Calculations on Ca₄Tc₅O₂₀ [I4₁/a, #88] with r2SCAN (remark: the magnetic order is undecided) yield a maximum on-site magnetic moment of 0.41 μ_B, a magnetisation μ_0M of 0.03 T and an energy by which FM order is favored over the best competing order of -1 meV per magnetic atom. With r2SCAN, we obtain for Fe₂Co [I4/mmm, #139] a maximum on-site magnetic moment of 2.94 μ_B, a magnetisation μ_0M of 2.51 T, a spin polarization ratio at the Fermi energy (absolute value) of 14 % and an energy by which FM order is favored over the best competing order of 279 meV per magnetic atom. In the lab, Fe2Co (phase not stated) shows a saturation magnetisation of 2.43 T (298 K, saturation induction, approximate composition). Calculations on Ti2Bi [I4/mmm] with r2SCAN yield a maximum on-site magnetic moment of 1.38 μ_B, a magnetisation μ_0M of 0.00 T, a spin polarization ratio at the Fermi energy (absolute value) of 0.00 % and an energy by which FM order is favored over the best competing order of -97 meV per magnetic atom. Calculations on Ti3S4F [C2/m] with r2SCAN+rVV10 yield a maximum on-site magnetic moment of 0.55 μ_B, a magnetisation μ_0M of 0.00 T, a spin polarization ratio at the Fermi energy (absolute value) of 0.00 % and an energy by which FM order is favored over the best competing order of -6 meV per magnetic atom. Calculations on Ni6V2O11 [P-3] with r2SCAN+U yield a maximum on-site magnetic moment of 1.66 μ_B, a magnetisation μ_0M of 0.00 T and an energy by which FM order is favored over the best competing order of -56 meV per magnetic atom. With r2SCAN, we obtain for MgCoCu [Imma, #74] a maximum on-site magnetic moment of 1.67 μ_B, a magnetisation μ_0M of 0.00 T, a spin polarization ratio at the Fermi energy (absolute value) of 0.00 % and an energy by which FM order is favored over the best competing order of -59 meV per magnetic atom. Calculations on TaCo3CuAs4 [Pm] with r2SCAN+rVV10 (remark: the magnetic order is undecided) yield a maximum on-site magnetic moment of 1.09 μ_B, a magnetisation μ_0M of 0.09 T and a spin polarization ratio at the Fermi energy (absolute value) of 30 %. Calculations on PaNiAg₄ [Pmmn, #59] with r2SCAN (remark: the magnetic order is undecided) yield a maximum on-site magnetic moment of 0.31 μ_B, a magnetisation μ_0M of 0.02 T, a spin polarization ratio at the Fermi energy (absolute value) of 4 % and an energy by which FM order is favored over the best competing order of 0.0 meV per magnetic atom. Calculations on Ti₅Al₃Bi [I4/mmm, #139] with r2SCAN yield a maximum on-site magnetic moment of 0.94 μ_B, a magnetisation μ_0M of 0.00 T, a spin polarization ratio at the Fermi energy (absolute value) of 0.00 % and an energy by which FM order is favored over the best competing order of -52 meV per magnetic atom. Calculations on Ag₂NiF₆ [P4₂/mnm, #136] with r2SCAN yield a maximum on-site magnetic moment of 1.19 μ_B, a magnetisation μ_0M of 0.00 T and an energy by which FM order is favored over the best competing order of -86 meV per magnetic atom. With r2SCAN+U, we obtain for K2Cu3(SeO3)4 [C2/m] a maximum on-site magnetic moment of 0.71 μ_B, a magnetisation μ_0M of 0.00 T and an energy by which FM order is favored over the best competing order of -12 meV per magnetic atom. With r2SCAN, we obtain for CuAlCr₄S₈ [F4̄3m, #216] a maximum on-site magnetic moment of 2.74 μ_B, a magnetisation μ_0M of 0.00 T and an energy by which FM order is favored over the best competing order of -3 meV per magnetic atom. In experiments on CuAlCr4S8 (F-43m), the ordered moment is 2.2 μB (for Cr, 2 K, powder neutron diffraction). With HSE06, we obtain for Cs₄Fe₂O₅ [C2/c, #15] a maximum on-site magnetic moment of 3.65 μ_B, a magnetisation μ_0M of 0.00 T and an energy by which FM order is favored over the best competing order of -128 meV per magnetic atom. With r2SCAN, we obtain for MnCoB₃ [Cmcm, #63] a maximum on-site magnetic moment of 2.61 μ_B, a magnetisation μ_0M of 0.00 T, a spin polarization ratio at the Fermi energy (absolute value) of 0.00 % and an energy by which FM order is favored over the best competing order of -95 meV per magnetic atom.